Computed values

At the MACE-MPA-0 (machine-learned potential) level, rhombohedral Cu<sub>6</sub>Se<sub>3</sub>SCl<sub>4</sub> in R3 shows a transverse elastic wave velocity in the polycrystal of 1.262 km/s and a Debye temperature (elastic) of 150.3 K.
According to r2SCAN, monoclinic PdAg<sub>5</sub>Au<sub>6</sub> in C2/m has a shortest Ag–Au bond length of 2.87 Å, a first-neighbor distance r(Au–Au) of 2.87 Å, a shortest Pd–Au bond length of 2.87 Å and a first-neighbor distance r(Ag–Ag) of 2.88 Å.
According to r2SCAN, Zr3Pt3ZnIn2 in Amm2 has a zinc electric field gradient (V<sub>zz</sub>) of 1.52 ×10²¹ V/m², a zinc electric field gradient (EFG) asymmetry parameter of 0.16, an abs(C<sub>Q</sub>) for Zn of 4.47 MHz, a highest-frequency Zn NQR line of 1.34 MHz, an indium electric field gradient (V<sub>zz</sub>) of 7.23 ×10²¹ V/m² and an indium electric field gradient (EFG) asymmetry parameter of 0.51.
According to r2SCAN, tetragonal Ba<sub>2</sub>SrAl in P4/mmm has an elastic tensor component C<sub>11</sub> of 29.9 GPa, an elastic tensor component C<sub>12</sub> of 8.0 GPa, an elastic tensor component C<sub>13</sub> of 9.7 GPa, an elastic tensor component C<sub>33</sub> of 16.9 GPa, an elastic tensor component C<sub>44</sub> of 10.9 GPa and an elastic tensor component C<sub>66</sub> of 12.7 GPa.
According to r2SCAN, Sc3N2 in P-3m1 has a rigidity modulus of 78.7 GPa, an elastic modulus of 197 GPa, a Poisson's ratio (μ) of 0.25, a density of 3.82 g/cm3, a bulk modulus under hydrostatic loading of 129 GPa and a universal elastic anisotropy index of 1.3.
At the r2SCAN+rVV10 level, antifluorite K2PtCl6 in Fm-3m shows an E above hull of 0.0 meV per atom, a cohesive energy per atom of 3.28 eV per atom, a density of 3.58 g/cm3 and a SOC-corrected formation energy of -1.525 eV per atom. When it is measured, the density is 3.499 g/cm³ and the formation enthalpy is -299.5 kcal/mol (298 K).
At the r2SCAN+rVV10 level, Mn2 Se6 Tl3 U1 in C2/m, no. 12 shows an E above hull of 0.0 meV per atom, a cohesive energy per atom of 3.92 eV per atom, a density of 7.68 g/cm3 and a SOC-corrected formation energy of -0.881 eV per atom.
At the PBEsol+SOC level, tetragonal TaW<sub>3</sub> in P4/mmm shows a Drude plasma frequency in the a direction of 6.5 eV and a c-axis plasma frequency of 6.8 eV.
At the r2SCAN+U level, rhombohedral CaMnO<sub>3</sub> in R-3 (300 K) shows a phonon thermal conductivity (κ<sub>ph</sub>) of 9.5 W m-1 K-1, an isotopically pure lattice thermal conductivity of 9.5 W m-1 K-1, a lattice thermal conductivity of a polycrystal with 100 nm grains of 6.2 W m-1 K-1, a lattice thermal diffusivity of 3.5 mm²/s, an isochoric heat capacity Cv of 2.69 MJ/(m³ K) and a heat-capacity-weighted anharmonic linewidth (% of frequency) of 1.8. When CaMnO3 (Pnma) is measured, the thermal conductivity is 4.15 W/(m K) (295 K).
At the r2SCAN+U and HSE06 level, monoclinic BaFeF<sub>5</sub> in P2<sub>1</sub>/c shows a highest polar longitudinal optical phonon frequency of 591 cm^-1.
According to r2SCAN, monoclinic Ta<sub>3</sub>WB<sub>4</sub> in Cm has a ΔE<sub>f</sub> of -0.75 eV per atom.
According to r2SCAN+U, orthorhombic BaYZn<sub>3</sub>CoO<sub>7</sub> in Cmc2<sub>1</sub> has an E above hull of 14 meV per atom and a density of 5.50 g/cm3.
According to r2SCANh, rhombohedral PbZrO<sub>3</sub> in R-3 has a static ε<sub>r</sub> of 14.7. As measured, PbZrO3 (Pbam) has a static permittivity of 200 (ceramic, at 1 MHz).
According to r2SCAN, apatite-type Ba<sub>5</sub>V<sub>3</sub>O<sub>12</sub>F has an incompressibility of 66 GPa.
At the r2SCAN with HSE06 band edges level, a-Al<sub>2</sub>O<sub>3</sub> with an AuPd overlayer (remark: a learned potential made the glass; doubtful) shows a hole barrier height of 3.26 eV.
According to r2SCAN+rVV10, GaAl2Sb3 in Cc has a V/N of 28.9 Å³ per atom.
At the HSE06 level, monoclinic Rb<sub>2</sub>Ga<sub>2</sub>Sb<sub>2</sub>Se in C2/m shows a calculated E<sub>g</sub>^dir of 0.80 eV, a bandgap calculated with spin–orbit coupling (SOC) of 0.44 eV and a calculated lowest direct bandgap including spin-orbit interaction of 0.77 eV.
At the HSEsol level, orthorhombic Rb<sub>2</sub>CuTaS<sub>4</sub> in Fddd shows a ΔE<sub>f</sub> of -1.22 eV per atom.
At the r2SCAN, against HSE06's band edges level, a copper interstitial defect in orthorhombic Ti<sub>3</sub>W<sub>2</sub>O<sub>12</sub> in Pbcn shows a deepest defect level measured from the nearest band edge of 1.61 eV.
According to r2SCAN+rVV10 with HSE06 band edges, a NdN(100) [Fm-3m]/Cu<sub>2</sub>ZnSnS<sub>4</sub>(100) [I-4] heterostructure (remark: 4f levels left out) has a valence-band edge of the film above that of the substrate of -0.456 eV and a conduction-band edge of the film above that of the substrate of -1.29 eV.
According to HSE06, the (311) surface of VRuAs in F-43m (ending in V over As, from the bulk band edges) has an E<sub>vac</sub> − E<sub>CBM</sub> of 3.98 eV.
At the r2SCAN+rVV10 level, rhombohedral Sc<sub>4</sub>Sb<sub>3</sub>Se in R-3m shows a density of 5.43 g/cm3, an energy relative to competing phases of 17 meV per atom, a cohesive energy per atom of 4.80 eV per atom and a DOS at the Fermi level of 0.27 per eV per atom.
At the r2SCAN+rVV10 level, orthorhombic K<sub>2</sub>TiTeSe<sub>2</sub> in Cmcm shows an abs(C<sub>Q</sub>) for Ti of 14.0 MHz, a highest-frequency Ti NQR line of 2.83 MHz, a tellurium electric field gradient (V<sub>zz</sub>) of -2.06 ×10²¹ V/m², a tellurium electric field gradient (EFG) asymmetry parameter of 0.54, a selenium electric field gradient (V<sub>zz</sub>) of 4.25 ×10²¹ V/m² and a selenium electric field gradient (EFG) asymmetry parameter of 0.99.
According to r2SCAN+SOC, tetragonal HfCoNi<sub>2</sub> in P4/mmm has a spin-only saturation magnetization μ₀M_s of 0.19 T.